We ran HSE06 on Au2In (Fd-3m, No. 227) and found that its lowest optical phonon frequency at Γ (imaginary shown as negative) is -52.92 1/cm.
We ran MACE-MPA-0 (machine-learned potential) on CaZnSi (P63/mmc, No. 194) and found that its lowest optical phonon frequency at Γ (imaginary shown as negative) is 78.70 1/cm.
When Pd8TeS (P-4, No. 81) (biaxially strained by -1.6% in the (001) plane) is calculated with PBEsol, the lowest optical phonon frequency at Γ (imaginary shown as negative) is 63.19 1/cm.
We ran HSE06 on D022 TaNi3 (I4/mmm) (+2.4% biaxial strain in the (100) plane) and found that its lowest optical phonon frequency at Γ (imaginary shown as negative) is 150.3 1/cm.
We ran PET-OMat-S (machine-learned potential) on CeFe3B2 (P6/mmm, No. 191) and found that its lowest optical phonon frequency at Γ (imaginary shown as negative) is 99.93 1/cm.
When CdHgS2 (R3m, No. 160) (at 1.5 gigapascals) is calculated with PET-OMat-S (machine-learned potential), the lowest optical phonon frequency at Γ (imaginary shown as negative) is 23.94 1/cm.
We ran PET-OMAD-S (machine-learned potential) on Ge5SSe3Te (R3m, No. 160) (biaxially strained by -1% in the (0001) plane) and found that its lowest optical phonon frequency at Γ (imaginary shown as negative) is 43.88 1/cm.
We ran HSE06 on In4AlPAs4 (Imm2) (+3% uniaxial strain along [100], other dimensions held) and found that its lowest optical phonon frequency at Γ (imaginary shown as negative) is 48.98 1/cm.
We ran HSE06 on SrAu5 (P6/mmm) and found that its lowest optical phonon frequency at Γ (imaginary shown as negative) is 41.89 1/cm.
When unstrained KN3 (I4/mcm) is measured, the electronic permittivity is 2.3. When KN3 (R-3m, No. 166) (+2.25% [1-100]/[11-20] shear strain) is calculated with r2SCAN, the lowest optical phonon frequency at Γ (imaginary shown as negative) is 123.0 1/cm, the mean high-frequency relative permittivity is 2.141 and the n_avg (long-wavelength limit, mean over directions) is 1.463.
When NaLi2BiBr6 (R-3, No. 148) is calculated with PET-OMat-S (machine-learned potential), the lowest optical phonon frequency at Γ (imaginary shown as negative) is 46.84 1/cm.
Measurements on Ag2GeS3 (Cmc21) find a thermal conductivity of 0.26 W/(m K) (polycrystal, 91% dense, 300 K, PPMS thermal transport). When Ag2GeS3 (Cmc21) is calculated with PBEsol, the lowest optical phonon frequency at Γ (imaginary shown as negative) is 31.37 1/cm, the average κ_L at 300 K is 0.651 W m-1 K-1 and the average κ_L at 300 K (isotopically pure) is 0.654 W m-1 K-1.